compound, symmetry, system, experiment, functional, remark, result
Cs2PuI2Cl4, #12, -, -, r²SCAN+U, -, occupied I 5p band center relative to the valence band maximum -0.62 eV; 3p orbital population per Cl atom (occupied states) 5.4; occupied Cl 3p band center relative to the valence band maximum -1.97 eV
zinc-blende GaAs, #216, gallium–arsenic divacancy (VGa–VAs), -, hybrid DFT (HSE06), shallow levels aren't counted, highest thermodynamically stable charge state 1 e; lowest stable charge state -2 e
Ir2AlSi, #225, -, -, DFT (r2SCAN), -, "near-Fermi-level density of states (DOS, window half-width ≈ 0.2 eV) 1.018 states/eV per atom; mean magnitude of the group velocity on the Fermi surface 2.793 10⁵ m/s"
PtSe2O5, C2/c, -, -, r²SCAN+rVV10, -, linear pressure coefficient of E_g -85.3 meV/GPa; theoretical slope of E_g versus the natural logarithm of volume 2.32 eV; theoretical direct-gap volume deformation potential a_V 2.32 eV; bulk modulus −V(∂P/∂V) 27.2 GPa
Sr3InN, #12, -, -, r²SCAN+rVV10, -, theoretical E_g 0.00 eV
BaAgSe2, #129, -, -, r²SCAN+rVV10, -, λ at the reflectance dip 570 nm; reflectance at the dip minimum 11 %
LaAuS2, #12, -, -, QSGW, -, theoretical minimum direct band gap 3.355 eV
Sc4CoPt2, R-3m, -, -, DFT (r2SCAN), -, V_zz(Co) 0.54 ×10²¹ V/m²; Co quadrupolar asymmetry parameter η_Q 0.86; magnitude of e²qQ/h at the Co site 5.49 MHz; max. NQR freq. (Co) 1.08 MHz
Ru(0001) on a B-ended aluminium diboride-structured HfB2(0001) substrate, -, -, -, r²SCAN+rVV10, -, W_sep 5.48 J m-2; work of adhesion (capped at twice the metal surface energy) 5.48 J m-2; contact angle 46 °; interfacial distance 1.86 Å
La2ZrPt4Ge3, #115, -, -, DFT (r2SCAN), -, V_zz(La) 7.28 ×10²¹ V/m²; La quadrupolar asymmetry parameter η_Q 0.20; magnitude of e²qQ/h at the La site 36.2 MHz; max. NQR freq. (La) 7.74 MHz; V_zz(Zr) 6.46 ×10²¹ V/m²; Zr quadrupolar asymmetry parameter η_Q 0.00
Li2MgW2O8, #2, -, -, DFT (r2SCAN), -, binding energy per atom relative to free atoms (SOC included) 5.82 eV per atom
TiGe, #123, -, -, PET-MAD-S 1.6 (machine-learned potential), -, lowest ω_opt(Γ) (< 0 if imaginary) 172.1 cm⁻¹
Ba3MgSi2O8, #147, negative charge carriers (e⁻), -, HSE06 with spin–orbit coupling, -, Seebeck coefficient at 300 K and a carrier concentration of 1e+18 cm⁻³ -570 μV/K; Seebeck coefficient at 300 K and a carrier concentration of 1e+19 cm⁻³ -374 μV/K; Seebeck coefficient at 300 K and a carrier concentration of 1e+20 cm⁻³ -193 μV/K; Seebeck coefficient at 300 K and a carrier concentration of 1e+21 cm⁻³ -60 μV/K
LiZnPO4·H2O, #33, -, -, DFT (r2SCAN), signs depend on the cell's orientation, ionic contribution to the clamped EO tensor element r42 0.61 pm/V; ionic contribution to the clamped EO tensor element r23 0.55 pm/V; ionic contribution to the clamped EO tensor element r13 0.36 pm/V; ionic contribution to the clamped EO tensor element r33 0.05 pm/V; ionic contribution to the clamped EO tensor element r51 0.21 pm/V
Ba6Os2ON6, R-3, "(01-12) surface, ending in half a plane of O over 2 Ba", -, DFT (r2SCAN), -, outward shift δz of outer O atoms with respect to mid-slab -0.16 Å
SrLa2Sn2, P4/mbm, 119Sn Mössbauer spectrum, -, DFT (r2SCAN), -, Sn Mössbauer isomer shift with respect to CaSnO3 or SnO2 1.87 mm/s; QS(Sn) -1.46 mm/s; V_zz(Sn) 17.6 ×10²¹ V/m²; Sn quadrupolar asymmetry parameter η_Q 0.03
YPdAuIn, #216, -, -, DFT (r2SCAN), -, Im ε_inter at ħω = 3 eV 6.6; Im ε_inter at ħω = 5 eV 8.6
Pd5Sn2, #72, -, -, DFT (r2SCAN), -, DOS at the Fermi level 0.41 per eV per atom
β-Si3N4, -, "migration of the O_N–V_N pair, charge state +2", -, DFT (r2SCAN), At the highest saddle the closed shell isn't the lowest electronic state, E_m along [0 0 1] 5.01 eV; max. E_TS over solute jumps 4.56 eV; upper limit on E_mig for 3D diffusion 5.40 eV
Al2TeSe2, I41md, -, -, r²SCAN+rVV10, -, in-plane (ab) electron effective mass 0.41 m0; electron effective mass along c 0.53 m0
VP2O7(10-1), #4, "outermost layer O (out of 3 O), subsurface O, P2O, 2 O (out of 3 O) and O, from the bulk band edges", -, hybrid DFT (HSE06), -, surface ionization potential 11.25 eV
CuScTe2, R3m, -, -, r²SCAN+rVV10, -, shear modulus G 25.6 GPa; Young's modulus E 67.6 GPa; Poisson's ratio σ 0.32; mass per unit volume 5.80 g/cm³; bulk modulus −V(∂P/∂V) 61.7 GPa; elastic anisotropy index Aᵁ 0.52
MgAlO(PO4), #14, "(110) face, outermost layer O, subsurface O, O and P, from the bulk band edges", -, hybrid DFT (HSE06), -, surface ionization potential 11.10 eV
K2CoPt2S4, #12, -, -, DFT (r2SCAN), -, binding energy per atom relative to free atoms (SOC included) 3.96 eV per atom
BeAl2SiO6, #62, -, -, DFT (r2SCAN), -, net spin moment 0.00 μB/atom
Bi2O2(TeO3), #8, -, Bi2O2(TeO3) (Aem2): band gap = 3.21 eV, hybrid DFT (HSE06), -, theoretical smallest direct gap 3.71 eV
CeAuAsO, #129, -, -, DFT (r2SCAN), -, ΔE_f -1.84 eV per atom
orthorhombic KBF4, -, -, -, DFT (r2SCAN), -, average electron effective mass 0.61 m0
LiFe(SO4)F, #2, -, -, r²SCAN+U, the magnetic order is undecided, net spin moment 0.12 μB/atom
Ta2Au(100), #69, slab thickness = 9.1 Å, -, hybrid DFT (HSE06), -, theoretical E_g 0.00 eV
KUSe3S, P21/m, -, -, r²SCAN+rVV10, -, electron DOS mass m_de 18 m0; conduction-band effective DOS at 300 K 1.8e+21 cm^-3; separation between the lowest conduction band and the next one of the same spin 0.00 eV; hole mass 5.9 m0; hole DOS effective mass 12 m0; valence band effective density of states N_v at 300 K 1.1e+21 cm^-3
K2Y2ZrSe6, #12, -, -, r²SCAN+rVV10 shifted to the HSE06 gap, -, theoretical energy difference ΔE (absorption onset minus band gap) 0.66 eV; direct absorption edge (α = 10 μm⁻¹) 2.96 eV; α_direct at λ = 589 nm 0.00 per μm; photovoltaic efficiency limit of a 0.5 μm film from direct optical transitions 4.9 %